First-principles data

Compound; Symmetry; System; experiment; Method; Remark; Result
BaRuO4; P21/c; N substituting for O (site 4 of 4), 1 in 16; -; DFT-HSE06; -; "computed maximum gap around the Fermi energy 1.767 eV; computed HOMO-LUMO energy gap ΔEHL 1.767 eV; net spin magnetisation per cell 7 μ_B; maximum spin magnetic moment on a single atom 0.942 μ_B"
Fe4Si; I4/m; -; -; DFT-r2SCAN; -; "saturation magnetic polarisation Js 2.01 T; electron spin polarisation at εF -26 %"
tetragonal FePt5Ag2; I4/mmm; -; -; r2SCAN + SOC; -; net spin magnetization 0.47 T
cubic Hf2MnFe; Fm-3m; -; -; DFT-r2SCAN; -; "saturation magnetic polarisation Js 0.63 T; electron spin polarisation at εF -36 %"
cubic perovskite KMnCl3; -; -; "KMnCl3 (Pnma): Néel temperature = 100 K (roughly); KMnCl3 (tetragonal): Curie-Weiss temperature = -122 K"; r2SCAN+U; -; "antiferromagnetic ordering temperature 108 K; magnetic ordering temperature in the mean-field approximation 156 K; ΘCW -193 K; magnon band width 16 meV; maximum magnon velocity v_max 7.0 km s⁻¹"
orthorhombic Sc3RuZn2; Cmmm; -; -; DFT-r2SCAN; -; "zz component of the Ru electric-field-gradient tensor in its principal axis system 5.37 ×10²¹ V/m²; EFG asymmetry (Ru) 0.75; Ru quadrupolar coupling magnitude 59.7 MHz; frequency of the uppermost Ru NQR line 16.4 MHz; zz component of the Zn electric-field-gradient tensor in its principal axis system -0.41 ×10²¹ V/m²; EFG asymmetry (Zn) 0.63"
hexagonal Zr3Ti3Sn2Pb; P-62m; -; -; DFT-PBEsol; -; computed band-gap energy 0.00 eV
hexagonal Mg4RuIrSn2; P-6m2; -; -; DFT-r2SCAN; -; "λ at the reflectance dip 430 nm; reflectivity at the bottom of the spectral dip 33 %"
monoclinic Ni5Rh2Pt5; C2/m; -; -; DFT-r2SCAN; -; "d(log moment)/d(log volume) 1.09; bulk modulus (K) 234 GPa"
orthorhombic Hf2Co3Ni4; Fmmm; -; -; DFT-r2SCAN; -; ρ × λ (worst axis) 19.8 ×10⁻¹⁶ Ω m²
monoclinic AlMoO4F(110) slab; C2/c; -; -; DFT-r2SCAN; -; surface energy per unit area 0.47 J m⁻²
rhombohedral HgAsP; R3m; -; -; MACE-MPA-0 (machine-learned potential); -; "C44 3.67 GPa; Poisson's ratio νH in the Hill approximation 0.295"
monoclinic TlZn(SO4)Cl; P21/c; -; -; r2SCAN shifted to the HSE06 gap; -; "lowest photon energy with direct absorption coefficient α_dir ≥ 1 μm⁻¹ 5.96 eV; computed absorption onset relative to the band gap 0.25 eV; lowest photon energy with direct absorption coefficient α_dir ≥ 10 μm⁻¹ 6.15 eV; α_direct at λ = 589 nm 0.00 per μm; theoretical maximum power conversion efficiency of a 0.5 μm thick solar cell from direct absorption 0.0 %"
2H-WTe2; P63/mmc; As substituting for Te, 1 in 16; -; r2SCAN+rVV10; -; "a-axis lattice constant 3.542 Å; cell parameter along the c axis 13.99 Å; mean dopant-site bond length (CN = 3) 2.524 Å; volume change per atom -1.966 %"
orthorhombic ZrCoP(210) slab; Pnma; terminated by P over Zr; -; DFT-r2SCAN; -; work function 3.93 eV
triclinic Li3Ni5OF11; P1; -; -; DFT-HSE06; -; highest Ni on-site moment magnitude within atom-centered spheres 1.75 μ_B
amorphous InGaZnO4; -; substitutional rhenium impurity at the gallium site (ReGa), averaged over sites, EF = E_VBM, μ_Re from hcp Re and μ_Ga from α-Ga; -; DFT-r2SCAN; "the same calculation in HSE06 failed its lab check; a learned potential made the glass; only 2 of 6 sites gave a value"; defect formation energy (q = -1) 6.39 eV
tetragonal Cs2CaI4; I4/mmm; -; -; DFT-r2SCAN; -; "a-axis lattice constant 6.130 Å; cell parameter along the c axis 19.30 Å; ρ 3.726 g/cm3; average nearest-neighbour interatomic distance 3.300 Å; avg. NN distance (I) 3.095 Å"
hexagonal LaCuGe; P-6m2; -; -; DFT-PBEsol; -; lowest q = 0 optical phonon frequency ν_opt (minus sign if imaginary) 101.8 cm⁻¹
monoclinic Cs2Tl2SnBr6; C2/m; -; -; r2SCAN+rVV10; -; "mean Bader effective charge QB of Cs 0.84 e; mean Bader effective charge QB of Tl 0.66 e; mean Bader effective charge QB of Sn 1.19 e; mean Bader effective charge QB of Br -0.70 e"
rhombohedral Na3CoIn3O8; R-3m; -; -; r2SCAN+U; -; "opposite-spin valence band edge below the VBM 0.11 eV; opposite-spin conduction band edge above the CBM 0.50 eV"
tetragonal CaCuSF; P4/nmm; -; -; DFT-HSE06; -; "computed direct band gap 2.90 eV; computed Eg^SOC 2.88 eV"
monoclinic Ag2P7; C2/m; -; -; r2SCAN + SOC; -; "spin-splitting energy ΔE (VB) 0.00 meV; valence-band spin-splitting constant 0.00 eV Å; magnitude of the conduction-band spin splitting 0.00 meV; SOC-induced spin-splitting parameter α (conduction band) 0.00 eV Å"
trigonal LaLiCdAs2; P3m1; (0001) biaxial strain, ε = -0.75%; -; DFT (LDA); -; electron effective mass 0.43 mₑ